Au<sub>2</sub>C<sub>6</sub>K<sub>3</sub> (space group No. 164) by r2SCAN+rVV10, from the optical spectrum → plasma frequency ω<sub>p</sub> of the free electrons 2.92 eV
Br<sub>4</sub>Cs<sub>2</sub>F<sub>2</sub>Ta (space group No. 12) by r2SCAN+rVV10 → density ρ 4.68 g/cc, energy relative to competing phases 21 meV per atom, cohesion energy 4.13 eV/atom
GaPt<sub>3</sub> (space group No. 140) by DFT-PBE → total magnetic moment per atom 0.00 μB per atom
CaMg<sub>9</sub>O<sub>10</sub> (space group No. 47) by PBEsol, Reuss's bound at 300 K → B<sub>R</sub> (300 K, PBEsol) 142 GPa
tantalum monophosphide (space group No. 187) by SCAN → E<sub>f</sub> -0.93 eV/atom
TiO(SeO3) (space group P21/c) by DFT-HSE06 → total magnetic moment per atom 0.00 μB per atom
CaTiN2 (space group P4/nmm) by r2SCAN, averaged at 300 K → mean hole effective mass m<sub>h</sub>* 0.58 m₀
BeIr<sub>2</sub>Si (space group No. 123) by DFT-r2SCAN → density ρ 14.73 g/cc, energy relative to competing phases 103 meV per atom, cohesion energy 6.32 eV/atom, density of states at the Fermi level 0.25 per eV per atom
orthorhombic stannous selenide (space group No. 62), freestanding sheet, layer count 4 by rev-vdW-DF2 → valence band maximum below the vacuum level 4.54 eV [experiment: SnSe (orthorhombic (GeS-type, Pnma)): surface ionisation energy 4.92 eV ((100) face, XPS secondary cut-off)]
WOI3 (space group Immm) by DFT-r2SCAN → density ρ 6.01 g/cc, energy relative to competing phases 10 meV per atom, cohesion energy 3.68 eV/atom
S<sub>4</sub>Se<sub>2</sub>Sn<sub>3</sub> (space group No. 12), freestanding sheet, layer count 2 by PBE0@PBE → calculated band gap 2.25 eV
Br<sub>3</sub>CdK (space group No. 62) by HSEsol → volume per atom 29.4 Å³ per atom